Computed values

compound & symmetry & case & functional & remark & valence band maximum below the vacuum level [eV] & lab value \\
\hline
antifluorite Mg2Sn & Fm-3m & (111) surface, 15.7 Å film & PBEsol & - & 3.39 & - \\
Ga2NAs & P3m1 & (11-20) surface, 7.3 Å film & PBE & - & 4.97 & - \\
InP & - & (110) surface plane, 12.5 Å thick film & PBEsol & - & 5.19 & surface ionisation energy 5.69 eV ((110) face, photothreshold) \\
ClPZr & P3m1, No. 156 & two-dimensional crystal, 3 ML & PBE+D3(BJ) & doubtful & 4.46 & - \\
Ge3Si2C & P3m1 & (11-20) surface, 3.7 Å film & PBE+D3(BJ) & - & 4.70 & - \\
YTaON2 & Ama2 & (110) surface & r2SCAN & - & 5.65 & - \\
K$_4$SeTe & R$\bar{3}$m, No. 166 & (11$\bar{2}$0) surface plane, 8.3 Å thick film & PBEsol+D3(BJ) & - & 3.79 & - \\
Al$_2$SeTe & - & neutral antisite Te on the Se sublattice (Te$_\text{Se}$) in a sheet, 36-atom supercell & PBE+D3(BJ) & doubtful & 5.24 & - \\
CdO$_2$Zn & R3m, No. 160 & (11$\bar{2}$0) surface plane, 10.0 Å thick film & PBEsol & - & 5.66 & - \\
Bi2Te2Se & - & sheet & PBEsol & - & 5.39 & - \\
SrCaSTe & R3m & (11-20) surface, 4.4 Å film & PBE & - & 4.76 & - \\
cubic F$_2$Sr & - & (111) surface plane, 16.6 Å thick film & PW91 & - & 7.27 & F2Sr (Fm-3m): surface ionisation energy 10.96 eV (printed as work function, Fermi energy plus half the gap) \\
GaTe & - & two-dimensional crystal & BLYP & - & 4.88 & - \\
Na3HF2 & C2/m & (001) surface, 19.0 Å film & PBEsol & - & 4.58 & - \\
β-GaS & P6$_3$/mmc, No. 194 & two-dimensional crystal, 1L & HSE06@PBE & - & 6.84 & GaS (P63/mmc): surface ionisation energy 6.5 eV (ultraviolet photoemission in ultrahigh vacuum) \\
α-GeSe & - & two-dimensional crystal, 4 ML & LDA & - & 4.75 & GeSe (orthorhombic layered, Pnma): surface ionisation energy 5.48 eV (XPS) \\
bromellite (BeO) & - & (10$\bar{1}$0) surface plane & r2SCAN+rVV10 & - & 7.37 & - \\
GeO$_4$Si & P2$_1$/c, No. 14 & (001) surface plane, 9.4 Å thick film & PBEsol+D3 & - & 6.96 & - \\